Computed values

At the DFT-r2SCAN level, amorphous Si0.6Al0.4O1.8 on 4H-SiC (remark: a learned potential made the glass) shows a density of the dielectric of 2.327 g/cm3 and an electronic dielectric constant of the gate insulator of 2.228.
At the DFT-r2SCAN level, a random substitutional alloy of LaAl0.375Cu0.625O3 [No. 167] (remark: The cell didn't keep the structure that is given, since the atoms of one kind of site moved 0.09 Å together, so its values are those of a distorted form) shows a volume per atom of 11.3 Å^3/atom.
At the DFT-PBEsol level, K2N2Cl [No. 12] shows a density of states within about 0.4 eV of the Fermi energy of 0.485 states/eV per atom.
At the DFT-r2SCAN level, NiPd14Ga [No. 38] shows a volume per atom of 14.7 Å^3/atom.
Experiment gives unstrained AgAlSe2 (chalcopyrite, I-42d) a refractive index of 2.47. At the DFT-r2SCAN level, chalcopyrite silver aluminum selenide (under uniaxial strain of +2% in the [001] direction) shows a lowest optical-branch frequency at the BZ center (negative for an imaginary mode) of 29.00 cm-1, a relative permittivity εr (electronic contribution, averaged over directions) of 6.106 and a static refractive index n(0) averaged over directions of 2.471.
At the DFT-r2SCAN level, Co2Ni2Ga [No. 166] shows an ε2 at 3 eV excluding the intraband (Drude) term of 12 and an ε2 at 5 eV excluding the intraband (Drude) term of 7.1.
At the r2SCAN+rVV10 level, Ta2NiS6 [No. 9] shows a net magnetic moment μ of 0.00 μB per atom.
According to DFT-r2SCAN, a (10-1)-oriented surface of Sr2Cu2HfS5 [No. 12] (Cu termination above S) has an isotropic part of the surface stress tensor (positive for tension) of 0.1 N/m.
Experiment gives ScAg (Pm-3m) a volume of 19.86 Å³/atom (diffraction). According to DFT-PBE, CsCl-type ScAg has a volume per atom of 20.3 Å^3/atom.
According to DFT-r2SCAN, K2CdAu4S4 [Ibam] has a specific heat at constant volume at 298 K of 0.232 J/(g K).
According to r2SCAN with HSE06 band edges, a Fe-for-Mg substitution in beta-magnesium molybdate (crystallographic site 4i, (x, y, z) = (0.2, 0, 0.36)) has a (+2/+1) double donor level below the conduction band of 4.85 eV, a (+1/0) donor level above the valence band of 2.93 eV, a (+1/0) donor level below the conduction band of 2.27 eV, a (0/-1) acceptor level above the valence band of 4.79 eV and a (0/-1) acceptor level below the conduction band of 0.40 eV.
According to r2SCAN+rVV10, nitronium nitrate (dinitrogen pentoxide) has a C11 of 53.7 GPa, a C12 of 26.5 GPa, a C13 of 14.2 GPa, a C33 of 33.6 GPa and a C44 of 8.2 GPa.
According to DFT-r2SCAN, Y2Fe2Ir3B4 [No. 69] has an average net Bader charge per Y atom of 1.76 e, an average net Bader charge per Fe atom of 0.27 e, an average net Bader charge per Ir atom of -1.10 e and an average net Bader charge per B atom of -0.19 e.
At the DFT-r2SCAN level, the (110) surface of SmOs4B4 [P42/n] (ending in half a plane of Sm over B) shows an electron work function of 3.38 eV.
At the r2SCAN+rVV10 level, non-crystalline Zn0.68Sn0.25Al0.07O1.29 (remark: a learned potential made the glass) shows a specific mass of 5.82 g/cm3.
According to DFT-r2SCAN, antiperovskite La3AlN [No. 221] has an EPC constant λ of 0.36, a partial λ of the lowest three phonon branches relative to λ_tot of 20 %, a superconducting transition temperature of 0.11 K, a Tc (anisotropic) of 0.14 K, a critical temperature Tc estimated with McMillan's equation of 0.13 K and a superconducting transition temperature from the Allen–Dynes formula of 0.13 K.
According to DFT-r2SCAN, TlHSeO4 [P21/m] has a per-atom electron population of the occupied Se(4p) states of 1.5, a normalized first moment of the occupied Se 4p projected density of states about the VBM of -5.46 eV, a per-atom electron population of the occupied O(2p) states of 4.8 and a normalized first moment of the occupied O 2p projected density of states about the VBM of -2.45 eV.
Experiment gives PtFe3 (Pm-3m) an ordered moment of 2.7 μB (for Fe). According to DFT-r2SCAN, PtFe3 [No. 166] has a density of states within about 0.2 eV of the Fermi energy of 0.709 states/eV per atom, an average electron speed at the Fermi level of 3.828 10⁵ m/s, an electron spin polarization in an energy window around EF of -57.69 % and a highest spin magnetic moment among all atomic sites of 3.076 Bohr magnetons.
According to r2SCAN+rVV10, tsumoite (bismuth monotelluride) (temp. 300 K) has a frequency ω at which the normalized cumulative κL reaches 50% of 29 cm-1 and a frequency ω at which the normalized cumulative κL reaches 90% of 79 cm-1.
At the r2SCAN+rVV10 level, CsKReS4 [P21/m] shows a cesium electric field gradient (Vzz) of 2.61 ×10²¹ V/m², a quadrupole asymmetry parameter for cesium of 0.92, a Cs quadrupolar coupling constant CQ (absolute value) of 0.216 MHz, a highest NQR transition frequency for Cs of 0.042 MHz, a potassium electric field gradient (Vzz) of -1.26 ×10²¹ V/m² and a quadrupole asymmetry parameter for potassium of 0.78.
According to r2SCAN+rVV10 with HSE06 band edges, Pm-3m Rb3AuO(110) on I-42d CuGaS2(110) has a VBM of Rb3AuO relative to CuGaS2 of 1.46 eV and a CBM of Rb3AuO relative to CuGaS2 of 0.248 eV.
According to r2SCAN+rVV10 with HSE06 band edges, a vacant Al site in Cu2GaAlTe4 [No. 82] (in the growth limit that most favours this defect) has a defect formation energy at mid-gap of 0.90 eV.
According to r2SCAN+rVV10, tetragonal K2MgH4(001) with a cubic Ar(100) overlayer has an ideal work of separation of 0.10 J/m², a minimum atom–atom distance between film and substrate of 3.49 Å and an interface dipole of -0.12 eV.
At the DFT-r2SCAN level, ScMgAgIn [No. 216] shows a per-atom electron population of the occupied Sc(3d) states of 2.0, a scandium 3d band centre (filled states only, Fermi level at zero) of -1.83 eV, a per-atom electron population of the occupied Ag(4d) states of 9.8, a silver 4d band centre (filled states only, Fermi level at zero) of -5.35 eV, a per-atom electron population of the occupied In(5s) states of 1.4 and an indium 5s band centre (filled states only, Fermi level at zero) of -6.17 eV.
At the DFT-r2SCAN level, Rb3Pa2UN6 [No. 12] shows a valence band effective density of states Nv at 300 K of 1.5e+21 cm^-3, an energy offset ΔE to the next same-spin valence band of 1.13 eV and a separation of the valence-band edges of the two spin channels of 1.12 eV.
According to r2SCAN+rVV10, CsLiBaBr4 [No. 11] has a calculated minimum direct band gap of 4.81 eV.
According to DFT-r2SCAN, GaHf5S8 [No. 12] (remark: metallic, and in good metals electrons carry most of the heat) has a B/G of 1.73, a longitudinal speed of sound of 3.85 km s⁻¹, a shear-wave speed cs of 2.20 km s⁻¹, a mean sound speed of 2.44 km s⁻¹, a Debye temperature of 263 K and a minimum lattice contribution to the thermal conductivity of 0.60 W/m·K.
At the DFT-r2SCAN level, calcium bromide [No. 225] shows an εs of 10.7.
At the r2SCAN+rVV10 level, ordered Ba0.25Ca0.75Te [No. 194] shows a C11 of 64.4 GPa, a C12 of 23.9 GPa, a C13 of 25.9 GPa, a C33 of 68.3 GPa and a C44 of 29.9 GPa.
At the PBEsol+SOC level, Pu2Ir3Rh3B4 [No. 191] (superlattice, 2/2 stacking) shows a calculated electronic band gap of 0.00 eV.
According to r2SCAN with HSE06's shift, non-crystalline Hf0.45Si0.32Al0.23O1.89 (remark: a learned potential made the glass) has a calculated Tauc gap energy ET of 6.023 eV and a RI at 633 nm of 1.808.
According to HISS+SOC, BaSrLa2F10 [No. 5] (remark: doubtful: the cell and its end members may not have kept one structure) has a mixing energy relative to BaLaF5 and SrLaF5 in the C2/c structure of 2.618 meV/atom.